Calculated properties

According to r2SCAN+U, NiBaTeO$_{6}$ (space group No. 149) has a strongest infrared line of 517 cm-1, a strongest infrared line's intensity of 2517 km/mol, a total infrared intensity of 4620 km/mol and a highest polar longitudinal frequency of 705 cm-1. According to r²SCAN, In$_{3}$Pr$_{9}$N$_{2}$ (space group No. 164) has a density of 6.89 g/cm³, an energy above competing phases of 33 meV/atom and a states at Fermi level of 0.48 per eV per atom. According to r²SCAN, Au$_{2}$Ag$_{2}$Cu$_{7}$ (space group No. 2) has a plasma frequency of 6.71 eV, a rms Fermi velocity of 9.21 ×10⁵ m/s, a resistivity times mean free path of 10.4 ×10⁻¹⁶ Ω m², a lowest plasma frequency of 6.26 eV, a highest plasma frequency of 7.14 eV and a resistivity times mean free path along best axis of 9.39 ×10⁻¹⁶ Ω m². According to r2SCAN+U, CuAs$_{2}$O$_{6}$ (space group No. 15) has a mean Bader charge (Cu) of 1.38 e, a mean Bader charge (As) of 2.86 e and a mean Bader charge (O) of -1.18 e. According to r²SCAN, lapieite (NiCuSbS$_{3}$) has a strongest infrared line of 338 cm-1, a strongest infrared line's intensity of 156 km/mol, a total infrared intensity of 1145 km/mol and a highest polar longitudinal frequency of 362 cm-1. At the r²SCAN level, ZrGeO4 (space group I41/amd) (at 300 K) shows a median free path (heat carriers) of 35 nm, a median speed (heat carriers) of 3.7 km/s and a median lifetime (heat carriers) of 8.9 ps. At the r2SCAN+U level, NiTlO$_{3}$ (space group No. 14) shows an electron density of states mass of 0.85 m_e, an effective density of conduction states at 300 K of 2e+19 per cm³, a distance to the next conduction band of its spin of 0.45 eV, a distance to the conduction bottom of the other spin of 0.49 eV, a hole mass of 0.78 m_e and a hole density of states mass of 0.70 m_e. At the PET-OMAD-S (machine-learned potential) level, TiZrZn$_{2}$ (space group No. 99) shows a lowest optical phonon at the zone centre (negative if imaginary) of 122.1 cm⁻¹. At the r²SCAN level, RhHf$_{3}$C (space group No. 63) shows a permittivity at 633 nm (ε1) of -1.2 and a permittivity at 633 nm (ε2) of 19. According to PET-OMat-S (machine-learned potential), ZnMg$_{3}$Te$_{4}$ (space group No. 215) has a mean lattice thermal conductivity at 300 K of 10.03 W/(m K) and a mean lattice thermal conductivity at 300 K with a single isotope of each element of 10.36 W/(m K). According to r²SCAN, SnRhV (space group No. 216) has a nearest neighbours (Rh–Sn) of 2.60 Å and a nearest neighbours (V–Rh) of 2.60 Å. According to PBEsol, neutral antisite Ta on the As sublattice (Ta$_{As}$) (5-fold site) in TaAs$_{2}$ (space group No. 12) (simulation box of 36 atoms) has a computed gap between filled and empty levels of 0.000 eV. At the SevenNet-l3i5+D3(BJ) (machine-learned potential) level, AlKTe$_{2}$ (space group No. 66) shows a lowest optical phonon at the zone centre (negative if imaginary) of 45.02 cm⁻¹. At the r2SCAN+rVV10 level, BiMg$_{3}$Sb (space group No. 156) shows a shear modulus of 19.2 GPa, a Young's modulus of 50.5 GPa, a Poisson ratio of 0.31, a density of 5.02 g/cm³, a hydrostatic bulk modulus of 44.7 GPa and a universal anisotropy index of 0.98. At the PBEsol level, Ga substituting for Si in V2Si2O7 (space group C2/m) (1 in 6) shows a substitution energy of 2.21 eV. At the r²SCAN level, Mg$_{3}$Ba$_{2}$Si$_{4}$ (space group No. 12) shows a resistivity times mean free path along worst axis of 107 ×10⁻¹⁶ Ω m². According to spline MEAM (force field), Ta (space group No. 229) (+1.2% strain applied along the [111] axis) has a volume of 18.4 Å³ per atom. Measurements on unstrained Ta (Im-3m) find a volume of 18.06 Å³/atom (diffraction). According to r²SCAN, HfLa$_{6}$O$_{12}$ (space group No. 148) has an electrons per atom (filled shells, O 2p) of 4.7 and a band centre from the Fermi level (filled shells, O 2p) of -1.42 eV. According to r²SCAN, Sc$_{2}$SrO$_{4}$ (space group No. 63) has a density of 4.56 g/cm³, an energy above competing phases of 32 meV/atom and a cohesive energy of 6.65 eV/atom. In the lab, Sc2SrO4 (Pnma) shows a density of 4.59 g/cm³. At the rev-vdW-DF2 level, SbSe$_{2}$ (space group No. 12) ((001) biaxial strain, ε = +3%) shows a computed band gap of 0.58 eV. According to r²SCAN, SrSe$_{2}$O$_{5}$ (space group No. 2) (600 K) has a lattice thermal conductivity of 0.83 W/(m K), an isotopically pure lattice thermal conductivity of 0.83 W/(m K), a lattice thermal conductivity in 100 nm grains of 0.78 W/(m K), a lattice thermal diffusivity of 0.35 mm²/s, an isochoric heat capacity of 2.39 MJ/(m³ K) and a heat capacity weighted anharmonic linewidth percent of frequency of 7.0. At the HSE06 level, Al$_{3}$Cu$_{2}$Sc (space group No. 191) shows a bulk modulus of 105 GPa. At the r2SCAN+rVV10 with HSE06 band edges level, Tb on Th's site in BaThBr6 (space group Pmma) (in the growth that favours it most) (remark: further charges may be stable) shows a formation energy with Fermi level in mid gap of 0.58 eV. At the PBEsol level, Hf2IrNi3 (space group R-3m) (remark: without LO-TO splitting) shows a highest zone-center phonon of 349 cm⁻¹.